Simulation summary

[r2SCAN+rVV10] CdSiSb2 (I-42d): band centre from the valence band top (filled shells, Sb 5p) = -2.77 eV
[HSE06+SOC] Be2SnSiAs4 (I-4), holes: highest power factor over relaxation time (with a coefficient of at least 100 microvolt per K, 300 K) = 5.9 ×10¹⁰ W/(m K² s), highest power factor over relaxation time (with a coefficient of at least 100 microvolt per K, 600 K) = 24 ×10¹⁰ W/(m K² s), highest power factor over relaxation time (with a coefficient of at least 100 microvolt per K, 900 K) = 54 ×10¹⁰ W/(m K² s)
[DFT-r2SCAN] cadmium zinc sulfide (CdZn2S3) (Cc): mean on site force constant (Cd) = 102 N/m, mean on site force constant (Zn) = 106 N/m, mean on site force constant (S) = 145 N/m
[r2SCAN with HSE06 band edges] GaF3 (R-3c), interstitial H (remark: further charges may be stable): transition level above valence band (+1/-1) = 6.76 eV, transition level below conduction band (+1/-1) = 0.98 eV
[r2SCAN+rVV10] orthorhombic RbO (011)/rocksaline MgMoN2 (0001) junction: work of separation = 0.80 J/m², shortest distance across = 2.03 Å, interface dipole = -3.19 eV
[DFT-PBEsol] vanadium iron silicide (VFe2Si) (F-43m) (remark: doubtful): density = 6.995 g/cm³, mean distance to the nearest neighbour = 2.450 Å, lattice constant a = 5.658 Å, mean distance from Fe to its 8 nearest neighbours = 2.450 Å
[DFT-r2SCAN] SrTcMnP2 (I-4m2): reflectance (450 nm) = 42 %, reflectance (550 nm) = 47 %, reflectance (633 nm) = 45 %, reflectance (650 nm) = 45 %
[DFT-r2SCAN] barium osmium silicide (BaOsSi) (P4/nmm): bulk modulus = 25 GPa
[r2SCAN+rVV10] Ba4RhI2Cl (P2/m): field gradient Vzz (Rh) = 12.2 ×10²¹ V/m², field gradient's asymmetry (Rh) = 0.33, field gradient Vzz (Cl) = -1.82 ×10²¹ V/m², field gradient's asymmetry (Cl) = 0.27, quadrupole coupling size (Cl) = 3.59 MHz, highest NQR line (Cl) = 1.82 MHz
[DFT-r2SCAN] intermetallic SrYAu2Ga4 (Amm2): unscreened plasma energy of free electrons = 3.61 eV, least unscreened plasma energy over polarisations = 3.55 eV, lowest plasmon = 13.37 eV, plasmonic quality −ε1/ε2 at 633 nm = 0.06, sunlight absorbed by an opaque piece = 41 %, daylight through a 10 nm film = 21 %
[r2SCAN+U] strontium vanadium oxide (SrV4O9) (P4/n): thermal pressure at 300 K (a) = 1.6 MPa/K, thermal pressure at 300 K (b) = 1.6 MPa/K, thermal pressure at 300 K (c) = 1.3 MPa/K
[DFT-r2SCAN] palladium(II) selenate (C2/c), 600 K: lattice thermal conductivity = 2.2 W/(m K), isotopically pure lattice thermal conductivity = 2.2 W/(m K), lattice thermal conductivity in 100 nm grains = 1.9 W/(m K), lattice thermal diffusivity = 0.90 mm²/s, isochoric heat capacity = 2.45 MJ/(m³ K), heat capacity weighted anharmonic linewidth percent of frequency = 7.5
[DFT-HSE06] Ba3V0.7Nb1.3O8 (R-3m), randomly substituted solid solution: calculated band gap = 5.56 eV
[r2SCAN+rVV10] Sn2AsTe (R-3m): mean Bader basin volume (Sn) = 23.5 Å³, mean Bader basin volume (As) = 26.8 Å³, mean Bader basin volume (Te) = 34.6 Å³
[DFT-r2SCAN] intermetallic CaAg2Al3 (P6/mmm): colour CIELAB (L*) = 81, colour CIELAB (a*) = 2, colour CIELAB (b*) = 2, colour CIELAB (C*) = 3
[HSE12s] SnGe4Si (Imm2), at p = 1.5 GPa: calculated band gap = 0.67 eV
[SevenNet-l3i5 (machine-learned potential)] In3GaS3Se3 (R3): lowest optical phonon at the zone centre (negative if imaginary) = 30.29 cm⁻¹
[HSE06+SOC] Sr4GaTaO8 (Cmmm), electrons: Seebeck coefficient at 900 K (doping 1e+18 per cm³) = -716 μV/K, Seebeck coefficient at 900 K (doping 1e+19 per cm³) = -518 μV/K, Seebeck coefficient at 900 K (doping 1e+20 per cm³) = -323 μV/K, Seebeck coefficient at 900 K (doping 1e+21 per cm³) = -152 μV/K
[DFT-r2SCAN] B-ditantalum pentoxide, under uniaxial strain of +1.5% in the [100] direction: volume = 12.1 Å³ per atom [experimental value: unstrained Ta2O5 (Pmmm): volume = 12.73 Å³/atom (diffraction)]
[DFT-r2SCAN] intermetallic Ba2SrZn2 (Cmmm): field gradient Vzz (Ba) = 1.61 ×10²¹ V/m², field gradient's asymmetry (Ba) = 0.23, quadrupole coupling size (Ba) = 9.18 MHz, highest NQR line (Ba) = 4.63 MHz, field gradient Vzz (Sr) = -1.42 ×10²¹ V/m², field gradient's asymmetry (Sr) = 0.07
[DFT-r2SCAN] D022 niobium trialuminide: density of states within about 0.2 eV of the Fermi level = 0.139 states/eV per atom
[DFT-r2SCAN] zirconium bismuth sulfide (Zr5Bi3S) (P63/mcm): resistivity times mean free path along worst axis = 37.9 ×10⁻¹⁶ Ω m²
[DFT-PBEsol] silver copper gallium fluoride (Ag2CuGaF6) (C2/m): lowest optical phonon at the zone centre (negative if imaginary) = 38.18 cm⁻¹
[rVV10] Hf2SSe3 (P-3m1): mean electron mass = 0.45 electron masses